First-principles data

C8H9BrN2O in P21 | r2SCAN+rVV10 | volume: 9.8 Å³ per atom; vs experiment: volume = 10.52 Å³/atom (296 K, diffraction)
ZrTiSi2 in Pmn21 | r²SCAN | density of states at the Fermi energy: 0.24 per eV per atom